{"formula": "Ca₃Zr₂O₇", "sg": "Cmcm, orthorhombic", "xc": "HSE", "theoretical band gap [eV]": 5.04}
{"formula": "Ti₄VGe₃", "sg": "P3̄1m, trigonal", "xc": "GGA-PBEsol", "theoretical band gap [eV]": 0.00}
{"formula": "CoAu₂InO₆", "sg": "C2/c, monoclinic", "xc": "HSE", "theoretical band gap [eV]": 2.57}
{"formula": "AgPbBr₃", "sg": "Cmcm, orthorhombic", "xc": "HSE", "theoretical band gap [eV]": 2.95}
{"formula": "Li₄EuN₂", "sg": "I4₁/amd, tetragonal", "xc": "HSE", "theoretical band gap [eV]": 0.65}
{"formula": "ordered Nb₂.₅Ta₀.₅Sn", "sg": "P4̄m2, tetragonal", "xc": "GGA-PBEsol", "theoretical band gap [eV]": 0.00}
{"formula": "SrMgS₂O₈", "sg": "P3̄m1, trigonal", "case": "in the CaMgS₂O₈ lattice", "xc": "MS-B86bl", "theoretical band gap [eV]": 6.75}
{"formula": "PbCd₂ZnSe₄", "sg": "Pm, monoclinic", "case": "ordered Pm structure with 46% unlike-atom pairs", "xc": "DFT-LDA", "theoretical band gap [eV]": 0.26}
{"formula": "LiBaB₉O₁₅", "sg": "R3̄c, rhombohedral", "case": "using the r²SCAN-relaxed structure", "xc": "r2SCAN0", "theoretical band gap [eV]": 8.42}
{"formula": "HfGeO4", "sg": "I41/amd", "xc": "HSE", "theoretical band gap [eV]": 6.26}
{"formula": "Zn9In(CN2)10", "sg": "P1", "xc": "HSE", "theoretical band gap [eV]": 3.17}
{"formula": "TiSiC2", "sg": "P3m1", "case": "at 9 GPa", "xc": "DD-r2SCANH", "theoretical band gap [eV]": 1.51}
{"formula": "V₄ZnAlC₂", "sg": "P6̄m2, hexagonal", "case": "uniaxial [11̄00] strain of +2%", "xc": "HSE", "theoretical band gap [eV]": 0.00}
{"formula": "Fe₂B", "sg": "I4/mcm, tetragonal", "case": "+2.4% (001) biaxial strain", "measured": "unstrained Fe2B (I4/mcm): band gap = 0 eV (a metal, no gap)", "xc": "GGA-PBEsol", "theoretical band gap [eV]": 0.00}
{"formula": "ordered CuGa₀.₅Al₀.₅O₂", "sg": "P3̄m1, trigonal", "measured": "CuGa0.5Al0.5O2 (alloy, R-3m): band gap = 2.84 eV (optical absorption)", "xc": "an optimally tuned hybrid with spin-orbit coupling", "theoretical band gap [eV]": 3.41}
{"formula": "Lu₂MgTe₄", "sg": "P2/m, monoclinic", "xc": "HSE", "theoretical band gap [eV]": 1.11}